[PET-OMAD-S+D3(BJ) (machine-learned potential)] In2SeS (R3m), sheet, 4 layers: energy of cleavage = 0.49 J m-2
[DFT-PBEsol] cubic Li3Sb, under biaxial strain of -0.8% in the (001) plane: volume = 17.0 A^3/atom [experiment: unstrained Li3Sb (Fm-3m): volume = 17.75 Å³/atom (diffraction)]
[r²SCAN+U] orthorhombic MnBiO3: magnetic moment per atom = 0.80 μ_B/atom [experiment: MnBiO3 (monoclinic distorted perovskite, C2/c): saturation moment per atom = 0.784 μB (magnetization)]
[DFT-r2SCAN] CuAgLi2O2 (Fmmm): formation energy = -1.22 eV atom⁻¹
[DFT-r2SCAN] Hg2Ag5Cl9 (C2/m): density = 5.42 g/cm^3, formation energy ΔE_cp relative to the most competing phases = 18 meV atom⁻¹, cohesive energy of the solid = 2.35 eV atom⁻¹
[DFT-r2SCAN] quartz (SiO2) (P3_221): shear modulus = 44 GPa, elastic modulus (E) = 96 GPa [experiment: shear modulus = 44.1 GPa (single crystal, Hill average of measured single-crystal constants), Young's modulus = 76 GPa (quartz, single crystal, whisker, tensile along whisker axis)]
[DFT-HSE06] WHgPbSrO6 (R3): calculated E_g = 2.83 eV
[DFT-HSE06] MoLiRbO4 (Cc): magnetic moment per atom = 0.00 μ_B/atom
[GLLB-SC] alpha-AlF3, using the GaF3 cell parameters: m_e* = 0.61 m_0
[DFT-r2SCAN] Li2PtSi (P42/mmc): volume = 12.7 A^3/atom
[r²SCAN+rVV10] Cu(IO3)3 (P63): density = 5.36 g/cm^3, formation energy ΔE_cp relative to the most competing phases = 25 meV atom⁻¹, cohesive energy of the solid = 3.00 eV atom⁻¹
[DFT-r2SCAN] rhombohedral EuOF (remark: the magnetic order is undecided): magnetic moment per atom = 0.00 μ_B/atom
[r²SCAN+rVV10] PbTlKO2 (C2/m): shear modulus = 17.2 GPa, elastic modulus (E) = 44.1 GPa
[VASP (mBJ)] 0.64-µm-thick Ga4As3P layer doped at 1 × 10¹⁵ cm⁻³ (remark: an upper limit): log₁₀ of the tunnelling current density J_t at the breakdown voltage = -20 A/cm²
[DFT-r2SCAN] LaOsTcO6 (P312): volume = 13.7 A^3/atom
[PET-OMat, anharmonic (SCPH), on a structure that the potential relaxed and DFT didn't] LaMgGeH (P4/nmm), temperature: 300: MLIP-based SCPH lowest static phonon frequency of the superlattice at room temperature = 52 cm-1, static-limit frequency of the lowest-lying mode that doubles the unit cell, from SCPH at room temperature with a machine-learned force field = 58 cm-1, degree of anharmonicity σ at room temperature from SCPH with a machine-learning potential = 0.28, MLIP-based SCPH lattice vibrational free energy at room temperature = 16.7 meV atom⁻¹, lowest temperature of dynamical stability from SCPH with an MLIP = 0.0 K
[DFT-r2SCAN] LuGe (Cmcm): volume = 20.9 A^3/atom
[Boltzmann equation in PET-MAD, on a structure that the potential relaxed and DFT didn't] ReBeN3 (Cc), temperature: 300, grain: 50: direction-averaged lattice thermal conductivity at room temperature from the phonon BTE with a machine-learning interatomic potential = 10.73 W/m·K, lattice thermal conductivity along the most conductive direction at room temperature from the Boltzmann transport equation with a machine-learned potential = 13.01 W/m·K, lowest directional lattice thermal conductivity at room temperature from the Boltzmann transport equation with a machine-learning interatomic potential = 8.86 W/m·K, anisotropy factor κ_lat(max)/κ_lat(min) at room temperature from the BTE with MLIP force constants = 1.47, isotropic average of κ_l at room temperature in the absence of isotopic disorder (MLFF-based Boltzmann transport calculation) = 10.76 W/m·K, mean ratio of phonon linewidth to phonon frequency at room temperature from the Boltzmann equation with MLIP force constants = 1.4 %
[PET-OMat-S (machine-learned potential)] ZrSiC2 (P3m1): volume = 13.6 A^3/atom
[PBE+D3(BJ)] Sn3Ge3N8 (Pm), Al_{Sn} (site 2 of 3), on 1 of 6 sublattice sites (remark: doubtful: it includes the strain energy of another functional's geometry): ΔE_sub = -2.55 eV
[DFT-PBEsol] WC-type NbN (P-6m2), -2% uniaxial strain along [11-20]: c = 2.864 Å, density = 8.425 g/cm^3, mean NN distance = 2.204 Å, shortest Nb nearest-neighbour distance = 2.204 Å, d_max from Nb to its first coordination shell = 2.222 Å, average strain perpendicular to the loading direction = 0.450 % [experiment: unstrained NbN (WC type, P-6m2): a = 2.95, c = 2.772 Å (N-deficient, NbN0.80-NbN0.90); unstrained NbN (δ, cubic, B1 (rock-salt), Fm-3m): density = 8.47 g/cm³ (calculated from X-ray lattice constants)]
[DFT-r2SCAN] Rb2ZnSiTe4 (I-42m): volume = 34.4 A^3/atom
[isotropic Eliashberg theory in r²SCAN] BiIn6TlCu2 (P4mm): isotropic Eliashberg T_c = 2.5 K
[DFT-r2SCAN] RhPt2ZnO6 (Cmmm) (remark: the magnetic order is undecided): magnetic moment per atom = 0.04 μ_B/atom
[r²SCAN+rVV10] Ca2RbBrF4 (P4mm): density = 3.58 g/cm^3, formation energy ΔE_cp relative to the most competing phases = 136 meV atom⁻¹, cohesive energy of the solid = 4.86 eV atom⁻¹
[r²SCAN+U+rVV10] CrF2 (Pbcn): volume = 12.5 A^3/atom [experiment: CrF2 (P21/c): volume = 12.96 Å³/atom (diffraction)]
[DFT-r2SCAN] Ta2NbCN2 (P3m1): formation energy = -1.01 eV atom⁻¹
[DFT-r2SCAN] Fe2MgO4 (Imma): density = 4.57 g/cm^3, cohesive energy of the solid = 5.28 eV atom⁻¹ [experiment: Fe2MgO4 (spinel, Fd-3m): density = 4.52 g/cm³ (X-ray density)]
[DFT-PBEsol] PtCaSi (P-6m2): magnetic moment per atom = 0.00 μ_B/atom
[DFT-PBEsol] HfZrTi2N2 (Amm2): electron-phonon coupling parameter = 0.386, electronic mean free path at room temperature = 5.104 nm
[HSE06+D3] MoSeS (P-6m2): formation energy = -0.84 eV atom⁻¹
[r²SCAN+rVV10] Ti2Na2TeO8 (P4_32_12): shear modulus = 20 GPa, elastic modulus (E) = 54 GPa